Within r2SCAN, trigonal Ru2OF5 (P3121) is found to have an electric field gradient Vzz at Ru of -11.3 ×10²¹ V/m², an asymmetry parameter η of the Ru EFG tensor of 0.41, a modulus of the ruthenium nuclear quadrupole coupling e²Qq/h of 126 MHz, a highest-frequency Ru NQR line of 36.6 MHz, an electric field gradient Vzz at O of -4.98 ×10²¹ V/m² and an asymmetry parameter η of the O EFG tensor of 0.42.
orthorhombic Ba2SnS4 (Ama2) was studied in r2SCAN+rVV10 and r2SCAN, where its electron Fröhlich coupling constant equals 2.13, its Eb (electron polaron) equals 56 meV, its electron-polaron mass m_pol equals 0.85 m_0, its Fröhlich α (holes) equals 2.93, its binding energy of the hole polaron equals 78 meV and its hole effective mass including the polaron correction equals 2.2 m_0.
Within r2SCAN+rVV10, monoclinic Sr5Bi2 (C2/c) is found to have a formation energy per atom of -0.77 eV atom⁻¹.
rhombohedral Nd3Pt2 (R-3) was studied in r2SCAN, where its incompressibility equals 72 GPa.
Sr2Pt3Zn4 (Cmce) was studied in r2SCAN, where its density of states at the Fermi energy equals 0.35 per eV per atom.
Within HSE06, SiC (P3m1) (-2% uniaxial strain along [1-100]) is found to have a theoretical energy gap of 2.40 eV. In the lab, unstrained SiC (6-layer polytype, P63mc) shows a band gap of 3.02 eV (an indirect gap, less the exciton's binding energy, at 4.2 K, by photoluminescence).
Within r2SCAN, cubic CuTa4Te4Se4 (F-43m) is found to have a bare Drude plasma energy of 1.76 eV, a ħω of the lowest plasmon of 1.45 eV, an optical transparency window width ΔE above the plasmon of 0.00 eV, a solar absorptance of an opaque sample of 65 %, a light transmittance τv of a 10 nm layer of 56 % and an avg. Im ε_inter for λ from 800 to 2500 nm of 15.
hexagonal CaGaGe (P63/mmc) was studied in r2SCAN with spin–orbit coupling (remark: The undoped crystal's own electrons and holes change the coefficient by 10 μV/K or more up to 10²¹ per cm³ at 300 K, up to 10²¹ at 600 K and up to 10²¹ at 900 K, and the second set's often at heavier doping and lower temperature too. Those values, of which some even have their sign reversed, hang on the overlap, and on giving electrons and holes the same relaxation time. r2SCAN can close a real gap. HSE06 gives these bands no gap), where its undoped electrical conductivity over relaxation time along the a axis at 300 K equals 70 ×10¹⁸ per Ω m s, its undoped electrical conductivity over relaxation time along the a axis at 600 K equals 73 ×10¹⁸ per Ω m s, its undoped electrical conductivity over relaxation time along the a axis at 900 K equals 77 ×10¹⁸ per Ω m s, its intrinsic σ/τ along c at 300 K equals 180 ×10¹⁸ per Ω m s, its intrinsic σ/τ along c at 600 K equals 170 ×10¹⁸ per Ω m s and its intrinsic σ/τ along c at 900 K equals 170 ×10¹⁸ per Ω m s.
Within RPBE, tetragonal CaTbTl2 (100) (P4/mmm) is found to have an E_ads(N) from RPBE of -1.10 eV.
orthorhombic La2YbPdPt2Sn3 (Amm2) was studied in r2SCAN, where its per-atom electron population of the occupied Sn(5s) states equals 1.3, its EF-referenced center of mass of the occupied Sn 5s partial DOS equals -7.57 eV, its per-atom electron population of the occupied Sn(5p) states equals 2.7 and its EF-referenced center of mass of the occupied Sn 5p partial DOS equals -2.77 eV.
rhombohedral NaAg2AlF6 (R-3) was studied in PBEsol, where its average high-frequency dielectric constant equals 2.661, its direction-averaged n(0) equals 1.631 and its signed birefringence (nε − nω) equals 0.004.
Within HSE06, triclinic CaZrTi2O7 (P-1) is found to have a theoretical smallest direct gap of 4.72 eV and a theoretical Eg (with SOC) of 4.66 eV.
Within HSE06, substitutional aluminum on the gallium site paired with substitutional germanium on the gallium site (Al_Ga–Ge_Ga) in monoclinic Ga2O3 (remark: shallow levels aren't counted) is found to have a most favorable charge state for all EF from VBM to CBM of 1 e.
Within r2SCAN, monoclinic Y4IrSeS2 (P2/m) is found to have a reflectivity (450 nm) of 35 %, a reflectivity (550 nm) of 28 %, a reflectivity (633 nm) of 20 % and a reflectivity (650 nm) of 20 %.
Within r2SCAN+rVV10, rhombohedral Sr2NiP (R3m) is found to have a bare Drude plasma energy of 3.28 eV, a minimum principal-axis bare plasma energy ħω_p,min of 0.90 eV, a ħω of the lowest plasmon of 11.10 eV, a quasi-static Q_LSPR (−ε1/ε2) at 633 nm of 0.17, a solar absorptance of an opaque sample of 51 % and a light transmittance τv of a 10 nm layer of 50 %.
Within r2SCAN, rhombohedral CsKBr2 (R-3m) (at 3 gigapascals) is found to have a V/N of 36.1 Å³/atom.
monoclinic La4IrTe2Se (P2/m) was studied in r2SCAN+rVV10, where its stiffness matrix element C46 equals 13.0 GPa.
Within PBEsol, tetragonal Lu2ZrRh (P4/mmm) is found to have a minimum optical phonon frequency ω_min at the Γ point (imaginary modes negative) of 71.85 cm^-1.
Within r2SCAN, monoclinic ScSnF7 (P21) (remark: signs depend on the cell's orientation) is found to have an electronic term of the EO tensor element r12 of 0.05 pm/V, an electronic term of the EO tensor element r22 of 0.05 pm/V, an electronic term of the EO tensor element r32 of 0.03 pm/V, an electronic term of the EO tensor element r61 of 0.05 pm/V, an electronic term of the EO tensor element r52 of 0.03 pm/V and an electronic term of the EO tensor element r43 of 0.03 pm/V.
Within MS1, orthorhombic ZrIrSi (Pnma) is found to have a V/N of 15.9 Å³/atom.
cubic CsSrAsO3 (P213) was studied in r2SCAN, where its G equals 13 GPa and its Young's modulus of elasticity equals 34 GPa.
rhombohedral BaYMg2Au4 (R-3m) was studied in r2SCAN, where its electric field gradient Vzz at Ba equals -9.08 ×10²¹ V/m², its asymmetry parameter η of the Ba EFG tensor equals 0.00, its modulus of the barium nuclear quadrupole coupling e²Qq/h equals 51.8 MHz, its highest-frequency Ba NQR line equals 25.9 MHz, its electric field gradient Vzz at Y equals -3.12 ×10²¹ V/m² and its asymmetry parameter η of the Y EFG tensor equals 0.00.
rhombohedral Sr4Ce3PuN8 (R-3m) was studied in r2SCAN, where its formation energy per atom equals -1.38 eV atom⁻¹.
Within r2SCAN, monoclinic Y6SnS5 (C2/m) is found to have a density of states at the Fermi energy of 0.36 per eV per atom.